{"compound": "xenotime ytterbium phosphate", "method": "PBE+D3", "remark": "without LO-TO splitting", "highest Γ-point phonon frequency [1/cm]": 1019, "measured": "highest zone-centre phonon 1065 cm⁻¹ (295 K, micro-Raman)"}
{"compound": "Zn₂Sr", "space_group": "P6/mmm", "method": "r2SCAN meta-GGA", "remark": "without LO-TO splitting", "highest Γ-point phonon frequency [1/cm]": 154}